{"formula": "Rh4Sc2SnZn", "sg": "R-3m", "xc": "PET-OMat-S (machine-learned potential)", "bulk modulus B [GPa]": 151}
{"formula": "TiTa4W3", "sg": "Pmmm", "xc": "DFT (r2SCAN)", "bulk modulus B [GPa]": 228}
{"formula": "S2Se4SnTi2", "sg": "P3m1", "xc": "rVV10", "bulk modulus B [GPa]": 37}
{"formula": "CrLi2O3", "sg": "Fddd", "xc": "r2SCAN+U", "bulk modulus B [GPa]": 128}
{"formula": "Hf2CuGa3", "sg": "R-3m", "xc": "DFT (r2SCAN)", "bulk modulus B [GPa]": 137}
{"formula": "CaPd4Zn8", "sg": "I4/mmm", "xc": "DFT (r2SCAN)", "bulk modulus B [GPa]": 109}
{"formula": "LaRh2Zn2", "sg": "I4/mmm", "xc": "DFT (r2SCAN)", "bulk modulus B [GPa]": 110}
{"formula": "LaMn2NSi", "sg": "Cmcm", "xc": "PET-OMat-S (machine-learned potential)", "remark": "not the ground state", "bulk modulus B [GPa]": 146}
{"formula": "CaF8In2", "sg": "C2/m", "xc": "DFT (r2SCAN)", "bulk modulus B [GPa]": 68}
{"formula": "AsO6ScZn2", "sg": "C2/c", "xc": "DFT (r2SCAN)", "bulk modulus B [GPa]": 164}
{"formula": "La2O5Re", "sg": "I4/m", "xc": "DFT-PBEsol", "bulk modulus B [GPa]": 145}
{"formula": "C5Hf5Nb", "sg": "C2/m", "xc": "DFT (r2SCAN)", "bulk modulus B [GPa]": 227}
{"formula": "C2S", "sg": "P2_1/m", "xc": "DFT (r2SCAN)", "bulk modulus B [GPa]": 80, "expt.": "Ca2SiO4 (P21/c): bulk modulus = 103 GPa (powder)"}
{"formula": "CsTlNi2Cr3O12", "sg": "P213", "xc": "r2SCAN+U", "bulk modulus B [GPa]": 55}
{"formula": "CuLa2Y", "sg": "P4mm", "xc": "DFT (r2SCAN)", "bulk modulus B [GPa]": 39}
{"formula": "Cr3Mn3O8", "sg": "C2/m", "xc": "r2SCAN+U", "bulk modulus B [GPa]": 180}
{"formula": "Ag2GaS4Sc", "sg": "I-42m", "xc": "MACE-MPA-0 (machine-learned potential)", "bulk modulus B [GPa]": 55}
{"formula": "Mg2Cd3Se3Te2", "sg": "R3m", "xc": "PET-MAD-S 1.6+D3(BJ) (machine-learned potential)", "bulk modulus B [GPa]": 45}
{"formula": "Bi5O9Sr", "sg": "P1", "xc": "r2SCAN+rVV10", "bulk modulus B [GPa]": 56}
{"formula": "AuCa2P2Pd", "sg": "P-6m2", "xc": "DFT (r2SCAN)", "bulk modulus B [GPa]": 83}
{"formula": "NbZr5", "sg": "Cmmm", "xc": "DFT (r2SCAN)", "bulk modulus B [GPa]": 94}
{"formula": "La3Ir2PtZn3", "sg": "P-62m", "xc": "DFT (r2SCAN)", "bulk modulus B [GPa]": 96}
{"formula": "chromium tantalate", "sg": "P2_1/c", "xc": "r2SCAN+U", "bulk modulus B [GPa]": 231, "expt.": "CrTaO4 (alloy, P42/mnm): bulk modulus = 181 GPa"}
{"formula": "Ba2ZnSi3", "sg": "Fmmm", "xc": "DFT (r2SCAN)", "bulk modulus B [GPa]": 57}
{"formula": "NaPZn", "sg": "P-6m2", "xc": "optB88-vdW", "bulk modulus B [GPa]": 41}
{"formula": "AgIn3La3Rh2", "sg": "P-62m", "xc": "DFT (r2SCAN)", "bulk modulus B [GPa]": 81}
{"formula": "CuNi2Sn", "sg": "Pmmm", "xc": "MACE-MPA-0 (machine-learned potential)", "bulk modulus B [GPa]": 144}
{"formula": "BaLa2Cu6", "sg": "P6/mmm", "xc": "DFT (r2SCAN)", "bulk modulus B [GPa]": 60}
{"formula": "IrO4Pd", "sg": "P2/m", "xc": "DFT (r2SCAN)", "bulk modulus B [GPa]": 200}
{"formula": "AgLi2NaRb4Te4", "sg": "I-42m", "xc": "DFT (r2SCAN)", "bulk modulus B [GPa]": 20}
{"formula": "La2SiO", "sg": "P4/nmm", "xc": "DFT (r2SCAN)", "bulk modulus B [GPa]": 75}
{"formula": "Mg2PtSn", "sg": "P4/mmm", "xc": "MACE-MPA-0 (machine-learned potential)", "bulk modulus B [GPa]": 60}